When TlNbI2Br4 (space group P1) is calculated with r2SCAN+rVV10, the modulus of elasticity in shear is 4.1 GPa and the Young's modulus of elasticity is 11.1 GPa. When a Ti antisite on the Cu site (Ti_Cu) in Rb2Cu2TiS4 (rubidium copper titanium sulfide) (space group P4_2/mcm) is calculated with DFT-HSE06, the (+/0) charge transition level above the VBM is 1.47 eV, the (+/0) charge transition level below the CBM is 1.17 eV, the (0/-) charge transition level above the VBM is 2.60 eV and the (0/-) charge transition level below the CBM is 0.04 eV. When MgRuGe2 (magnesium ruthenium germanide) (space group Cmcm) is calculated with DFT-r2SCAN, the bulk modulus B0 is 118 GPa. When Ba3HfF10 (barium hafnium fluoride) (space group Cmcm) is calculated with r2SCAN + SOC, the valence-band spin splitting is 0.00 meV, the VB spin-splitting coefficient α is 0.00 eV Å, the CB spin splitting is 0.00 meV and the linear spin-splitting coefficient of the conduction band is 0.00 eV Å. We ran EAM (force field) on intermetallic Ti2CuAg3 (space group P-6m2) (remark: without LO-TO splitting) and found that its ω_max(Γ) is 294 cm⁻¹. We ran DFT (LDA) on FrNa2AsO4 (space group I-42m) and found that its min. optical phonon freq. at Γ (imag. as negative) is 75.34 cm⁻¹. When mobile electrons in intermetallic DyCuSn (space group P6_3mc) is calculated with r2SCAN + SOC (remark: The undoped crystal's own electrons and holes change the coefficient by 10 μV/K or more up to 10²¹ per cm³ at 300 K, up to 10²¹ at 600 K and up to 10²¹ at 900 K, and the second set's often at heavier doping and lower temperature too. Those values hang on the overlap, and on giving electrons and holes the same relaxation time. r2SCAN can close a real gap. In the DFT code and without spin-orbit coupling, HSE06 gives these bands no gap), the thermoelectric power at 300 K and a carrier density of 1e+18 cm⁻³ is -13 μV K⁻¹, the thermoelectric power at 300 K and a carrier density of 1e+19 cm⁻³ is -13 μV K⁻¹, the thermoelectric power at 300 K and a carrier density of 1e+20 cm⁻³ is -14 μV K⁻¹ and the thermoelectric power at 300 K and a carrier density of 1e+21 cm⁻³ is -13 μV K⁻¹. When Ca4Ir7As6 (calcium iridium arsenide) (space group Im-3m) is calculated with DFT-r2SCAN, the abs(CQ) for As is 23.1 MHz and the highest NQR transition frequency for As is 11.6 MHz. We ran DFT-r2SCAN on Ca2Mn12P7 (calcium manganese phosphide) (space group P-6) and found that its Fermi-level density of states is 0.50 per eV per atom. When Rh(001)/Si-terminated La2SiO5(010) (X1 oxyorthosilicate structure) is calculated with r2SCAN+rVV10, the interface spacing is 1.83 Å. We ran rVV10 on Hf2SnPtS8 (hafnium tin platinum sulfide) (space group P3m1) and found that its CBM effective mass is 0.57 m₀. When intermetallic FeNiRh2 (space group I4/mmm) is calculated with DFT-r2SCAN, the calculated bandgap energy is 0.00 eV. When chromium monoarsenide (space group P6_3/mmc) is calculated with DFT-r2SCAN, the real part of the dielectric function at 633 nm is 9.6 and the absorptive part ε2 of the complex permittivity for 633 nm light is 12. We ran DFT-r2SCAN on hexagonal Mg2Ni and found that its ΔHf is -0.12 eV/atom. Measurements on it find a formation enthalpy of -36.3 kJ/mol (calorimetry). We ran HSE06+BSE on Rb3ReO4 (rubidium rhenium oxide) (space group Imm2) (-1.2% strain applied along the [001] axis) and found that its Eb (lowest direct exciton) is 2.529 eV and its energy of the lowest optically active exciton is 2.433 eV. We ran r2SCAN+U on InV(PO4)2 (space group C2/m) and found that its modulus of elasticity in shear is 63.4 GPa, its Young's modulus of elasticity is 160 GPa, its Poisson ratio is 0.26, its mass density is 4.30 g/cm³, its bulk modulus is 102 GPa and its universal elastic anisotropy (AU) is 0.41. We ran DFT-r2SCAN on Au2MnGe (space group Pmma) and found that its shortest Au–Ge distance is 2.63 Å and its shortest Mn–Ge distance is 2.72 Å. When LaMo2O7F (space group P2/c) is calculated with DFT-r2SCAN, the electron effective mass along [001] is 1.9 m₀ and the electron m* (∥ b) is 3.4 m₀. When Cr2Pt5Al (space group Pbam) is calculated with DFT-r2SCAN, the saturation magnetization is 0.71 T and the spin polarization at the Fermi level is 83 %. We ran DFT-r2SCAN on CoPd5Cu4 (space group P4/mmm) and found that its local magnetic moment on Co is 2.29 Bohr magnetons. We ran r2SCAN with HSE06 band edges on Cu vacancy in sulvanite-type Cu3TaS4 (space group P-43m) (in the growth that favours it most) and found that its formation energy (charge 0, Fermi level at VBM) is 1.16 eV and its formation energy (charge -1, Fermi level at VBM) is 1.37 eV. When C8H15NO2 (space group P-1) is calculated with DFT-HSE06, the calculated smallest direct band-gap energy Eg,dir is 6.80 eV and the calculated band gap in the presence of spin-orbit coupling is 6.75 eV. We ran r2SCAN+rVV10 on LiBaBiSe3 (lithium barium bismuth selenide) (space group P2_1/m) and found that its energy above hull (E_hull) is 18 meV atom⁻¹, its cohesive energy is 3.76 eV/atom, its mass density is 5.76 g/cm³ and its formation energy E_f calculated with spin–orbit coupling (SOC) is -1.291 eV/atom. We ran DFT-r2SCAN on V2MnIr3 (space group Cmmm) and found that its net magnetic moment μ is 0.21 Bohr magnetons per atom.